First-principles data

| Crystal | Space group | experimental value | Theory | Bulk modulus [GPa] |
|---|---|---|---|---|
| Mg₂Cd₂Zn₂Te₅Se | #5 | - | PBEsol | 44 |
| YCoRuB₂ (yttrium cobalt ruthenium boride) | #119 | - | r2SCAN | 134 |
| Ruddlesden-Popper SrLa₂Al₂O₇ | - | bulk modulus = 137 GPa | r2SCAN | 177 |
| hcp hafnium | #194 | bulk modulus = 109 GPa (hcp, polycrystal, 298 K) | r2SCAN | 111 |
| CaIrO3-type magnesium metasilicate | - | bulk modulus = 205.4 GPa (post-perovskite, zero-pressure value from equation-of-state fit to high-pressure data, laser-heated diamond anvil cell) | r2SCAN | 227 |
| Ca-Rh-Zn-Ga compound Ca₂Rh₄ZnGa₃ | #115 | - | r2SCAN | 114 |
| Ni₅MnO₆ (nickel manganese oxide) | #12 | - | r²SCAN+U | 202 |
| Sc-Ti-Ru compound Sc₄TiRu₅ | #123 | - | r2SCAN | 165 |
| Y5ZnGa2 | I4/mcm | - | r2SCAN | 58 |
| BaCr₂O₄ (barium chromium oxide) | #59 | - | r²SCAN+U | 129 |
| La6Al2NO | Fm-3m | - | PET-OMAD-S (machine-learned potential) | 64 |
| IrPdO2 | R-3m | - | PET-OMAD-S (machine-learned potential) | 204 |
| Pt-Al compound Pt₈Al₂₁ | #88 | - | r2SCAN | 146 |
| TiRuP (titanium ruthenium phosphide) | #62 | - | r2SCAN | 232 |
| Be3HgS3Se | R3m | - | PET-MAD-S 1.6+D3(BJ) (machine-learned potential) | 80 |
| Cr₄SnS₈ (chromium tin sulfide) | #216 | - | r2SCAN | 60 |
| Rh-Ga-Sn compound Rh₂Ga₂Sn | #164 | - | HSE06 | 152 |
| ZrGeO4 | I41/amd | ZrGeO4 (I41/a): bulk modulus = 238 GPa (high-pressure angle-dispersive powder X-ray diffraction) | PBEsol | 205 |
| V-Ru compound V₇Ru | #229 | - | r2SCAN | 214 |
| Y₈As₃PSe₄ | #166 | - | r2SCAN | 82 |
| Ba₂Cu₂ZrSe₅ (barium copper zirconium selenide) | #12 | - | r²SCAN+rVV10 | 54 |
| Au-In compound AuIn₂ | #225 | - | vdW-DF-cx | 65 |
| BaCuCrTe₃ (barium copper chromium telluride) | #11 | - | MACE-MPA-0 (machine-learned potential) | 34 |
| La2NCl | R-3m | - | r2SCAN | 75 |
| Ti-Nb-Ir compound Ti₂Nb₂Ir | #139 | - | r2SCAN | 182 |
| Ba-Pd-In-Sn compound BaPdInSn₂ | #107 | - | r2SCAN | 59 |
| TaVRu | I4mm | - | r2SCAN | 241 |
| Cs4KCuO2S | P4/mmm | - | r2SCAN | 23 |
| Ti-Cu-Zn compound Ti₈Cu₃Zn | #123 | - | r2SCAN | 131 |
| AgGaSTe | #9 | - | PET-MAD-S 1.6 (machine-learned potential) | 50 |
| Ho-124 (Ba₂HoCu₄O₈) | - | - | r2SCAN | 119 |
| Sc₂N (scandium nitride) | #141 | - | r2SCAN | 120 |